Computed values

compound  symmetry  case  theory  remark  result  experiment
BaAu2InBi  I-4m2  -  HSE06 hybrid DFT  -  calculated bandgap 0.00 eV  -
KNa2AsS4  I-42m  -  r²SCAN+rVV10  -  energy above hull (E_hull) 9 meV/atom; cohesive energy (E_coh) 3.28 eV per atom; ρ_calc 2.36 g/cc  -
Hf2RhCu  P4/mmm, tetragonal  -  r2SCAN meta-GGA  -  DOS(E_F) 0.74 per eV per atom  -
NaCaSiO3(OH)  P21, monoclinic  temp. 300 K  r2SCAN meta-GGA  -  κ_L 2.9 W/mK; κ_lat without phonon-isotope scattering 2.9 W/mK; lattice thermal conductivity κ_L for 100 nm grains 2.4 W/mK; thermal diffusivity α (lattice only) 1.2 mm²/s; heat capacity at constant volume (C_v) 2.33 MJ/(m³ K)  -
Pb2CdI6  P-31m, trigonal  temp. 300 K  r²SCAN+rVV10  -  50% quantile of the κ_L-weighted phonon frequency distribution for a 100 nm grain size 22 cm^-1; 90% quantile of the κ_L-weighted phonon frequency distribution for a 100 nm grain size 53 cm^-1  -
Rb2TaCl6  I4/mmm, tetragonal  -  r²SCAN+rVV10 shifted to the HSE06 gap  -  calculated E_onset − E_g 0.25 eV; absorption threshold for vertical transitions at α = 10 μm⁻¹ 2.73 eV; α_dir(589 nm) 0.29 per μm; theoretical maximum power conversion efficiency of a 0.5 μm thick solar cell from direct absorption 6.8 %  -
Pt5Al2Si  Pbam, orthorhombic  -  r2SCAN meta-GGA  -  average partial charge on platinum by Bader partitioning -1.18 e; average partial charge on aluminum by Bader partitioning 2.16 e; average partial charge on silicon by Bader partitioning 1.60 e  -
ZrSiO4  I41/amd  -  revTPSS  -  volume 11.1 Å3/atom  volume 10.91 Å³/atom (diffraction)
Rb2PdOSe  Imm2  +1.8% shear strain between [010] and [001]  PET-OMat-S (machine-learned potential)  -  lowest zone-center optical phonon frequency (negative if imaginary) 44.73 cm^-1  -
Sc2Au3Sb3  Imm2  -  r2SCAN meta-GGA  -  ρ_calc 8.75 g/cc; energy above the convex hull of competing phases -46 meV/atom; cohesive energy (E_coh) 3.92 eV per atom  -
Sr3Ga2P4  C2/c, monoclinic  P interstitial (P_i)  r²SCAN with HSE06 band edges  -  (0/+) level relative to the valence band maximum 0.49 eV; donor ionization energy (0/+) 1.28 eV; acceptor ionization energy (−/0) 0.75 eV; (−/0) level's depth below the conduction band minimum 1.03 eV  -
CaPtZn  Pnma, orthorhombic  -  r2SCAN meta-GGA  -  real part ε_1 of the complex permittivity for 633 nm light -0.27; imaginary part of the dielectric function at 633 nm 19  -
Y4O4Te3  Amm2, orthorhombic  -  r2SCAN meta-GGA  -  CBM effective mass 0.28 mₑ  -
a-(Al2O3)0.66(Ta2O5)0.226(SiO2)0.113  -  -  r2SCAN meta-GGA  a learned potential made the glass  formation energy per atom (ΔE_f) -3.062 eV per atom  -
Au2Zn8Ga  C2/m, monoclinic  -  r2SCAN meta-GGA  -  hyperbolic bandwidth 0.00 eV; mean imaginary dielectric constant ε₂ due to interband transitions at wavelengths of 800 to 2500 nm 68  -
TlZrF5  P21/c, monoclinic  -  r²SCAN shifted to the HSE06 gap  -  refractive index n (λ → ∞) 1.73; clamped-ion dielectric permittivity ε(∞) 2.98; n at 589 nm 1.75; birefringence in the long-wavelength limit 0.024; Δn(589 nm) 0.024; ν_d 42  -
Ca5SeS4  C2/m, monoclinic  -  r2SCAN meta-GGA  -  CBM effective mass 0.43 mₑ  -
Cu2HgSiSeS3  Cm  -  r2SCAN meta-GGA  -  C46 -0.5 GPa  -
CuAlSi2As4  I-4  -  HSE06 hybrid DFT  -  calculated smallest direct gap 1.41 eV  -
film of NbAs2(10-1) on NbP(001), lattice match 2  -  -  r²SCAN+rVV10  -  minimum distance across the interface d_min 2.59 Å  -
Li2TaNbO6  R3, rhombohedral  Ti substitutional on Nb (Ti_Nb)  r²SCAN with HSE06 band edges  -  (2+/3+) level relative to the valence band maximum 1.00 eV; (2+/3+) level's depth below the conduction band minimum 4.10 eV  -
MgGaCrS4  Imma, orthorhombic  temp. 300 K  r2SCAN meta-GGA  -  force from third-order IFCs as % of that from second-order IFCs at classical thermal displacements 17; four-phonon percentage of the total scattering rate of heat-carrying phonons 5; coherences' conductivity κ_C as a percentage of total lattice thermal conductivity 4  -
W17O47  P2/m, monoclinic  -  r²SCAN+U  -  partial DOS of W 5d states at E_F per eV and W atom 0.18; partial DOS of O 2p states at E_F per eV and O atom 0.018  -
ScCoIr2B  P4/mmm, tetragonal  -  r2SCAN meta-GGA  -  reflectance (λ = 450 nm) 54 %; reflectance (λ = 550 nm) 50 %; reflectance (λ = 633 nm) 45 %; reflectance (λ = 650 nm) 45 %  -
Mg2NiCuGeP(100) surface  Pmm2, orthorhombic  NSP calculation  DFT (PBEsol)  -  surface energy 1.14 J/m^2  -
Sc2GaS4  Fd-3m, cubic  -  r2SCAN meta-GGA  -  interband imaginary permittivity ε″ at 0.5 eV 10; interband imaginary permittivity ε″ at 0.75 eV 3.4; interband imaginary permittivity ε″ at 1 eV 6.2; interband imaginary permittivity ε″ at 1.25 eV 5.8; interband imaginary permittivity ε″ at 1.5 eV 1.5; interband imaginary permittivity ε″ at 2 eV 0.81  -
La2ZrN2Te2  I4/mmm, tetragonal  -  r2SCAN meta-GGA  -  shear modulus 49.0 GPa; Young's modulus E 117 GPa; Poisson's ratio 0.20; ρ_calc 6.73 g/cc; bulk modulus (K) 43.5 GPa; Ranganathan–Ostoja-Starzewski anisotropy index 2.8  -
K2TlAl3F12  R-3m, rhombohedral  -  r2SCAN meta-GGA  -  V_zz at the K nucleus -1.85 ×10²¹ V/m²; asymmetry parameter η of the K EFG tensor 0.00; K quadrupolar coupling constant C_Q (absolute value) 2.70 MHz; highest ν_NQR(K) 1.35 MHz; V_zz at the Tl nucleus 4.82 ×10²¹ V/m²; asymmetry parameter η of the Tl EFG tensor 0.00  -
Cu3B7O13  F-43c, cubic  -  r²SCAN+U  -  bulk modulus B 160 GPa  -
L12 Pt3Al  -  -2.25% strain along the [111] axis, no transverse cell relaxation  DFT (PBEsol)  without LO-TO splitting  highest-frequency Γ mode without LO–TO splitting 247 cm^-1  -
HgCdIn2I4  C2/m, monoclinic  -  r²SCAN+rVV10  -  hole effective mass along b 0.34 mₑ; hole effective mass at 6° from the a* axis 0.39 mₑ; hole effective mass at 6° from the c axis 1.9 mₑ  -
Pb3Cd2S3Te2  R3m, rhombohedral  -  r2SCAN meta-GGA  -  heat of formation -0.57 eV per atom  -